DFT results

Calculations on RbInS2 [C2/c] with r²SCAN+rVV10 yield an energy above hull of 0.0 meV/atom, a cohesive energy of 3.58 eV/atom and a density of 3.73 g/cm³.

With GGA-PBEsol, we obtain for Pt3S4Te2 [C2/m] a shortest distance between two atoms of 2.400 Å.

Calculations on La3Pd2CuIn3 [P31m] with OFR2 yield a density of states within about 0.4 eV of the Fermi level of 0.612 states/eV per atom.

Calculations on CdFeNpO6 [P42nm] with r²SCAN+U yield a sizes of spin moments (with spin-orbit coupling, Fe) of 3.97 μB.

Calculations on the complex formed by a substitutional strontium impurity at the hafnium site and a substitutional strontium impurity at the hafnium site in ordered Hf0.5Zr0.5O2 [Pc] (an ordered alloy) with r²SCAN (remark: the host may rearrange around Sr_Hf–Sr_Hf(0)) yield a metastable transition level above valence band (0/-1) of 0.69 eV.

With r²SCAN+rVV10, we obtain for the (100) surface of MgCd2Se2S [Imm2] a surface ionization energy of 6.36 eV.

With r²SCAN+U, we obtain for Sr2CoTeO6 [P2_1/c] (at 600 K) a lattice thermal conductivity within one 100 nm grain (a) of 1.5 W/(m K), a lattice thermal conductivity within one 100 nm grain (b) of 1.5 W/(m K) and a lattice thermal conductivity within one 100 nm grain (c) of 1.4 W/(m K).

With r²SCAN, we obtain for Th2BeSiC [P21/m] a resistivity times mean free path along worst axis of 35.3 ×10⁻¹⁶ Ω m².

Calculations on Sr3SbN [P6_3/mmc] with r²SCAN+SOC yield a valence spin splitting of 0.00 meV, a valence spin splitting coefficient α of 0.00 eV Å, a conduction spin splitting of 0.00 meV and a conduction spin splitting coefficient α of 0.00 eV Å.

With r²SCAN, we obtain for Y10NiAl3 [P6_3/mmc] a density of 4.44 g/cm³, an energy above competing phases of 4 meV/atom, a cohesive energy of 4.34 eV/atom and a states at Fermi level of 0.72 per eV per atom.

With PBEsol+DMFT, we obtain for the (100) surface of Cs2NiBr5 [I4mm] (11.3 Å film) a largest lasting moment of a d shell in the paramagnet of 1.153 μB and a largest instantaneous moment of a d shell of 1.467 μB.

Calculations on C15H18N2O [P1] with r²SCAN+rVV10 yield an energy above hull of 172 meV/atom, a cohesive energy of 4.81 eV/atom and a density of 1.29 g/cm³.

With r²SCAN, we obtain for Ti3FeIr2Ga2Al [Amm2] a log moment slope with log volume of 1.91 and a hydrostatic bulk modulus of 175 GPa.

With r²SCAN, we obtain for Ti5CoSb2 [I4/mcm] a bulk modulus of 118 GPa.

With SevenNet-0 (machine-learned potential), we obtain for WRuIrCu [Pmmm] a volume of 14.2 Å³ per atom.

With r²SCAN+U, we obtain for ScIn2VO6 [R3] (at 600 K) a frequency below which heat is carried (50%) of 69 cm-1 and a frequency below which heat is carried (90%) of 221 cm-1.

Calculations on HfZr2As3 [Immm] with r²SCAN yield a bulk modulus of 128 GPa.

Calculations on Zr2CrPd [P4/mmm] with r²SCAN yield a field gradient Vzz (Zr) of -1.28 ×10²¹ V/m², a field gradient's asymmetry (Zr) of 0.00, a quadrupole coupling size (Zr) of 5.45 MHz, a highest NQR line (Zr) of 1.64 MHz, a field gradient Vzz (Cr) of 2.06 ×10²¹ V/m² and a field gradient's asymmetry (Cr) of 0.00.

Calculations on ScPd2Al [P4/mmm] with r²SCAN yield a plasma frequency of 5.90 eV, a rms Fermi velocity of 6.71 ×10⁵ m/s, a resistivity times mean free path of 9.84 ×10⁻¹⁶ Ω m², a lowest plasma frequency of 5.77 eV, a highest plasma frequency of 6.16 eV and a resistivity times mean free path along best axis of 8.50 ×10⁻¹⁶ Ω m².

Calculations on Ca2HfSnO6 [P2_1/c] with r²SCAN yield a rms displacement along one axis at 0 K (Ca) of 0.048 Å, a rms displacement along one axis at 0 K (Hf) of 0.027 Å, a rms displacement along one axis at 0 K (Sn) of 0.029 Å and a rms displacement along one axis at 0 K (O) of 0.056 Å.

With r²SCAN, we obtain for ScAgGa [P6_3/mmc] an electrons per atom (filled shells, Ga 4p) of 2.8 and a band centre from the Fermi level (filled shells, Ga 4p) of -2.53 eV.

Calculations on ordered PbSi0.5Ge1.5 [Cm] with AM05 yield a volume of 28.1 Å³ per atom.

Calculations on AlPO4 [I-4] with r²SCAN yield an electron effective mass of 0.57 electron masses.

Experimentally, Dy2MoO6 (C2/c) has a volume of 12.88 Å³/atom (diffraction). With r²SCAN, we obtain for dysprosium oxymolybdate [C2/c] a volume of 12.7 Å³ per atom.

With GGA-PBEsol, we obtain for InSbS [P2_1/m] a volume of 26.5 Å³ per atom.

With r²SCAN, we obtain for Pd4Cu2Au3 [C2/m] a formation energy of -0.09 eV per atom.

With r²SCAN and HSE06, we obtain for Ba7Nb3O15 [P1] an electronic permittivity of 3.96, an ionic permittivity of 18.9, a refractive index of 1.99, a birefringence of 0.088, a reflectance below the gap of 0.109 and an electronic polarisability of 49.4 Å³ per formula unit.

Calculations on Na3H2Cl [P-3m1] with r²SCAN yield a distance to the next valence band of 0.00 eV.

With r²SCAN+rVV10, we obtain for Cs3AgHg2Cl8 [P-3m1] a mean Bader charge (Cs) of 0.88 e, a mean Bader charge (Ag) of 0.66 e, a mean Bader charge (Hg) of 0.85 e and a mean Bader charge (Cl) of -0.63 e.

With HSE, we obtain for a hydrogen interstitial in Ge(SeO3)2 [P2_1/c] a transition level above valence band (+1/0) of 3.25 eV, a transition level below conduction band (+1/0) of 2.57 eV, a transition level above valence band (0/-1) of 4.24 eV and a transition level below conduction band (0/-1) of 1.59 eV.

With HSE06+SOC, we obtain for positive charge carriers (holes) in Ruddlesden–Popper Sr3Ti2O7 [I4/mmm] a highest power factor over relaxation time (600 K) of 32 ×10¹⁰ W/(m K² s) and a highest power factor over relaxation time (900 K) of 47 ×10¹⁰ W/(m K² s).

With r²SCAN+rVV10, we obtain for NaB7C2 [P4/mmm] a magnetic moment of 0.00 μB per atom.